Computed values

Q: What does DFT-r2SCAN give for Ge4 Hf1 Nb3 Pt4 (Pm)?
A: The density of states within about 0.4 eV of the Fermi energy is 0.517 states/eV per atom and the HfPtGe–NbPtGe mixing energy (Pnma endmembers as reference) is -0.208 meV atom⁻¹.

Q: What does r2SCAN+U give for Ca1 Co1 Mg14 O16 (P4/mmm) (evaluated at temperature T = 300 K)?
A: The phonon thermal conductivity (κph) is 21 W/(m·K), the isotopically pure lattice thermal conductivity is 21 W/(m·K), the κph with boundary scattering for 100 nm grains is 9.8 W/(m·K), the lattice thermal diffusivity (D_lat) is 6.4 mm²/s, the isochoric heat capacity Cv is 3.25 MJ/(m³ K) and the heat-capacity-weighted phonon–phonon linewidth in per cent of frequency is 1.0.

Q: What does DFT-r2SCAN give for NiRh4Pt3 (I4/mmm)?
A: The shear elastic modulus is 118 GPa, the Young's modulus E is 306 GPa, the Poisson's ratio ν is 0.30, the mass density is 15.6 g/cm³, the bulk modulus (K) is 254 GPa and the universal anisotropic index is 0.36.

Task: estimate the r2SCAN+rVV10 with HSE06 band edges result for a zinc-for-magnesium substitution in NiAs-type MgTe (P63/mmc) (in the growth limit that most favours this defect).
Answer: E_form at the VBM (q = 0) 0.81 eV and E_form at the VBM (q = -1) 2.75 eV

Q: What does r2SCAN + SOC give for hole-type charge carriers in As3 Sr2 Zn2 (C2/m) (remark: The undoped crystal's own electrons and holes change the coefficient by 10 μV/K or more up to 10¹⁹ per cm³ at 600 K and up to 10¹⁹ at 900 K, and the second set's often at heavier doping and lower temperature too. Those values hang on the gap, and on giving electrons and holes the same relaxation time. r2SCAN usually makes a gap too narrow. HSE06 gives these bands a gap of 0.65 eV)?
A: The highest power factor normalised by the relaxation time at 300 K is 7.9 ×10¹⁰ W/(m K² s), the highest power factor normalised by the relaxation time at 600 K is 14 ×10¹⁰ W/(m K² s) and the highest power factor normalised by the relaxation time at 900 K is 19 ×10¹⁰ W/(m K² s).

Q: What does MACE-MPA-0 (machine-learned potential) give for Cd1 Cu1 Mg1 Pb1 Te4 (P2/m)?
A: The wavenumber of the lowest-lying optical phonon at the Brillouin zone centre (negative if imaginary) is -77.38 1/cm.

Task: estimate the r2SCAN+rVV10 result for S4 Sn1 Y2 (C2/m).
Answer: average Bader volume of Y 14.7 Å3, average Bader volume of Sn 23.0 Å3 and average Bader volume of S 32.5 Å3

Task: estimate the rev-vdW-DF2 result for the (11-20) surface of Sb1 Sc2 Te1 (R3m) (thickness t = 6.0 Å).
Answer: density of states within about 0.2 eV of the Fermi energy 0.709 states/eV per atom

Q: What does HSE06 + SOC give for free carriers (electrons) in periclase (MgO)?
A: The thermoelectric power (TEP) at 600 K with doping of 1e+18 per cubic centimetre is -452 uV/K, the thermoelectric power (TEP) at 600 K with doping of 1e+19 per cubic centimetre is -258 uV/K and the thermoelectric power (TEP) at 600 K with doping of 1e+20 per cubic centimetre is -96 uV/K.

Q: What does DFT-HSE06 give for Ba2 Co1 F6 (C2/m)?
A: The highest Co on-site moment magnitude within atom-centered spheres is 2.62 μB.

Q: What does r2SCAN+U give for Fe2 O9 Rh1 Sr3 (P4/mmm)?
A: The bulk modulus B0 is 163 GPa.

Task: estimate the r2SCAN+rVV10 shifted to the HSE06 gap result for Cl6 Cs1 Hg1 Sb1 (P312).
Answer: refractive index perpendicular to the c axis at 589 nm 1.92 and refractive index nc at 589 nm 1.90

Task: estimate the DFT-HSE06 result for the (101) surface of olivine NaYGeO4 (outermost layer half a layer of Na, subsurface 3 O, from the bulk band edges).
Answer: surface ionization potential (IP) 6.29 eV

Q: What does r2SCAN shifted to the HSE06 gap give for ordered K0.75Li0.25Si (Pnma)?
A: The zero-frequency electronic refractive index is 2.70, the ε_inf is 7.29, the refractive index n (λ = 589 nm) is 3.37, the optical birefringence (λ → ∞) is 0.127, the birefringence value (Δn) at λ = 589 nm is 0.426 and the E_onset (direct absorption, α = 1/μm) is 2.24 eV.

Experiment gives unstrained Mn3 Si1 (Fm-3m) a volume of 11.71 Å³/atom (diffraction).
Q: What does DFT-PBEsol give for Mn3 Si1 (Fm-3m) (-3.6% uniaxial deformation along [001]) (remark: doubtful)?
A: The average volume per atom is 10.7 A^3/atom.

Task: estimate the r2SCAN + SOC result for hole-type charge carriers in ordered Mg0.4Hg0.2Zn0.4Se (I-4m2).
Answer: highest power factor normalised by the relaxation time at 300 K 8.3 ×10¹⁰ W/(m K² s), highest power factor normalised by the relaxation time at 600 K 20 ×10¹⁰ W/(m K² s) and highest power factor normalised by the relaxation time at 900 K 30 ×10¹⁰ W/(m K² s)

Task: estimate the DFT-r2SCAN result for P2 Sr1 Zr1 (R-3m).
Answer: shear elastic modulus 55 GPa and Young's modulus E 134 GPa

Task: estimate the DFT-HSE06 result for an aluminum vacancy defect in Al1 Cu1 Se4 Zn2 (I-42m).
Answer: (-/0) charge transition level above the VBM 0.82 eV, (-/0) charge transition level below the CBM 1.42 eV, (2-/-) charge transition level above the VBM 1.02 eV, (2-/-) charge transition level below the CBM 1.22 eV, (3-/2-) charge transition level above the VBM 1.46 eV and (3-/2-) charge transition level below the CBM 0.78 eV

Task: estimate the r2SCAN shifted to the HSE06 gap result for Nb1 O6 Pr1 Ra2 (C2/m) (remark: 4f levels left out).
Answer: E_onset (direct absorption, α = 1/μm) 4.62 eV, calculated energy difference ΔE (absorption onset minus band gap) 0.21 eV, E_onset (direct absorption, α = 10/μm) 5.15 eV, 589 nm absorption coefficient due to k-conserving transitions 0.00 per μm and limiting efficiency of a 0.5-micrometre-thick solar cell based on the direct absorption spectrum 0.0 %

Task: estimate the DFT-HSE06 result for Al2 Bi1 Sb1 Te4 (P2/m) (under 1 GPa pressure).
Answer: average volume per atom 27.1 A^3/atom

Task: estimate the r2SCAN+D3(BJ) result for Hf4 O4 S3 Te1 (Amm2) (remark: doubtful).
Answer: average electron effective mass 0.38 m₀

Task: estimate the r2SCAN+rVV10 result for Dy1 Rb1 Te3 Zn1 (Cmcm) (remark: 4f levels left out).
Answer: distance to the convex hull 0.0 meV atom⁻¹, mass density 5.73 g/cm³ and formation energy with SOC -1.269 eV per atom

Experimentally, BAs (F-43m) has a volume of 13.63 Å³/atom (diffraction).
Q: What does DFT-r2SCAN give for cubic BAs?
A: The average volume per atom is 13.7 A^3/atom.

Q: What does DFT-r2SCAN give for Sr2AlIrO6 (Fm-3m)?
A: The EFG asymmetry parameter η at the O site is 0.01, the magnitude of e²qQ/h at the O site is 5.87 MHz and the highest nuclear quadrupole resonance frequency of oxygen is 1.76 MHz.